Task: estimate the r2SCAN result for amorphous W$_{0.54}$Pt$_{0.24}$Co$_{0.17}$B$_{0.05}$ (remark: a learned potential made the glass; some cells are partly ordered).
Answer: harmonic lattice specific heat C$_{V}$ at 500 K 0.155 kJ/(kg K) and harmonic lattice specific heat C$_{V}$ at 600 K 0.157 kJ/(kg K)

Q: What does r2SCAN give for Co$_{2}$IrSn (space group Cmcm, No. 63) (ISPIN = 1)?
A: The heat of formation is 0.21 eV atom⁻¹.

Measurements on SO2 (Aea2) at ambient pressure find a volume of 18.45 Å³/atom (143 K, diffraction).
Task: estimate the r2SCAN+D3(BJ) result for SO$_{2}$ (sulfurous anhydride) (space group P1, No. 1) (pressurized to 0.5 GPa).
Answer: volume per atom 17.0 A^3/atom

Q: What does r2SCAN+rVV10 give for C12H12CoN10O10S2 (space group P-1)?
A: The elastic constant C$_{44}$ is 11.7 GPa, the elastic constant C$_{55}$ is 9.3 GPa, the elastic constant C$_{66}$ is 10.1 GPa, the elastic constant C$_{14}$ is 1.7 GPa, the elastic constant C$_{15}$ is -2.9 GPa and the elastic constant C$_{16}$ is -0.3 GPa.

Task: estimate the r2SCAN + spin-orbit coupling result for Ag$_{8}$Te$_{3}$Se (space group P1, No. 1) (remark: The undoped crystal's own electrons and holes change the coefficient by 10 μV/K or more up to 10¹⁹ per cm³ at 600 K and up to 10²⁰ at 900 K, and the second set's often at heavier doping and lower temperature too. Those values, of which some even have their sign reversed, hang on the gap, and on giving electrons and holes the same relaxation time. r2SCAN usually makes a gap too narrow. HSE06 gives these bands a gap of 0.56 eV).
Answer: σ/τ (undoped, 300 K) 0.0067 ×10¹⁸ per Ω m s, σ/τ (undoped, 600 K) 0.32 ×10¹⁸ per Ω m s and σ/τ (undoped, 900 K) 1.3 ×10¹⁸ per Ω m s

Q: What does r2SCAN+rVV10 shifted to the HSE06 gap give for C22H24N4O4Zn (space group P-1)?
A: The n (λ = 589 nm, E at 44° to b) is 1.63, the principal refractive index at 589 nm (axis inclined 30° to c) is 1.89 and the refractive index at 589 nm in a direction 41° from the a axis is 2.08.

Q: What does r2SCAN+rVV10 give for C$_{8}$H$_{6}$Cl$_{4}$CuN$_{4}$ (space group P2$_{1}$/c, No. 14)?
A: The E(VB) − E(VB−1) in the spin channel of the valence-band maximum is 0.00 eV.

Task: estimate the MACE-MPA-0 (machine-learned potential) result for Ag$_{2}$In$_{2}$STe$_{3}$ (space group C2, No. 5) (pressurized to 6 GPa).
Answer: volume per atom 28.0 A^3/atom

Q: What does HSE06 give for the Ge-H pair (Ge$_{Si}$–H$_{i}$) in 4H-carborundum?
A: The ε(+1/-1) − E$_{v}$ is 1.81 eV and the E$_{c}$ − ε(+1/-1) is 1.33 eV.

Q: What does r2SCAN give for HfZrTiPd4P4 (space group Pm)?
A: The mean Bader charge on hafnium atoms is 1.83 e, the mean Bader charge on zirconium atoms is 1.70 e, the mean Bader charge on titanium atoms is 1.52 e, the mean Bader charge on palladium atoms is -0.38 e and the mean Bader charge on phosphorus atoms is -0.89 e.

Q: What does r2SCAN + spin-orbit coupling give for holes in the valence band of Sr$_{2}$WO$_{5}$ (space group Pnma, No. 62)?
A: The S (900 K, doping 1e+18 cm⁻³) is 849 μV K⁻¹, the S (900 K, doping 1e+19 cm⁻³) is 650 μV K⁻¹, the S (900 K, doping 1e+20 cm⁻³) is 452 μV K⁻¹ and the S (900 K, doping 1e+21 cm⁻³) is 256 μV K⁻¹.

Q: What does r2SCAN give for the ThMn$_{3}$Al$_{2}$(110) surface (space group Cmmm, No. 65)?
A: The ΔE$_{ads}$ of undissociated N$_{2}$ at the r²SCAN level is -0.49 eV.

Task: estimate the r2SCAN+rVV10 result for AgSe$_{2}$O$_{5}$ (space group C2/c, No. 15).
Answer: heat of formation -0.66 eV atom⁻¹

Q: What does r2SCAN shifted to the HSE06 gap + spin-orbit coupling give for Cs$_{2}$TlBiF$_{6}$ (space group Fm-3m, No. 225)?
A: The zero-frequency electronic refractive index is 1.72, the electronic dielectric constant is 2.95, the n(589 nm) is 1.78, the Abbe value is 13, the direct optical absorption onset E$_{onset}$ at 1 μm⁻¹ is 2.83 eV and the calculated optical absorption onset relative to E$_{g}$ is 0.06 eV.

Q: What does r2SCAN with HSE06 band edges give for an O atom occupying a P lattice site (O$_{P}$) in In$_{3}$GaP$_{4}$ (space group P-43m, No. 215) (growth conditions most conducive to defect formation)?
A: The E$_{form}$ (E$_{F}$ at midgap) is 1.63 eV.

Q: What does r2SCAN give for SnRuS (space group P2$_{1}$/c, No. 14)?
A: The intraband plasma frequency is 2.22 eV, the Fermi-surface rms average of v$_{F}$ is 2.92 ×10⁵ m/s, the figure of merit ρ$_{0λ}$ is 32.2 ×10⁻¹⁶ Ω m², the ħω_p,min is 1.79 eV, the largest intraband plasma frequency is 2.59 eV and the ρ$_{0λ}$ along the best axis is 23.7 ×10⁻¹⁶ Ω m².

Task: estimate the r2SCAN result for the Zn$_{2}$Si$_{2}$SbAs$_{3}$(001) surface (space group C2, No. 5).
Answer: valence band maximum below the vacuum level 4.83 eV

Task: estimate the r2SCAN result for Sr3Zn4Al2 (space group C2/m).
Answer: bulk elastic modulus 39 GPa

Q: What does r2SCAN give for Ti2CN (space group R-3m)?
A: The imaginary part of the dielectric constant due to interband transitions at 3 eV is 12 and the imaginary part of the dielectric constant due to interband transitions at 5 eV is 9.4.

Task: estimate the r2SCAN with HSE06 band edges result for a Pt atom occupying a Sn lattice site (Pt$_{Sn}$) in rutile tin(IV) oxide (space group P4$_{2}$/mnm, No. 136) (growth conditions most conducive to defect formation).
Answer: E$_{form}$ (E$_{F}$ at midgap) 0.52 eV

Task: estimate the r2SCAN+U result for CoAs$_{2}$Te$_{2}$O$_{10}$ (space group P-1, No. 2).
Answer: shear elastic modulus 66.1 GPa, E 168 GPa, ν 0.27, calculated density 6.15 g cm⁻³, incompressibility K 118 GPa and universal elastic anisotropy index 0.70

Q: What does r2SCAN with HSE06 band edges give for Er on Hg's site in Cu2HgSnSe3S (space group Cm) (remark: 4f levels left out)?
A: The ε(+1/0) − E$_{v}$ is 0.40 eV and the E$_{c}$ − ε(+1/0) is 0.01 eV.

Q: What does MACE-MPA-0+D3(BJ) (machine-learned potential) give for SnZrO$_{3}$ (space group P4mm, No. 99)?
A: The lowest zone-centre optic mode frequency (negative when imaginary) is -93.87 cm⁻¹.

Q: What does r2SCAN+rVV10 give for WTe$_{2}$ (tungsten(IV) telluride) (space group P-6m2, No. 187)?
A: The first-neighbor distance r(W–Te) is 2.72 angstrom.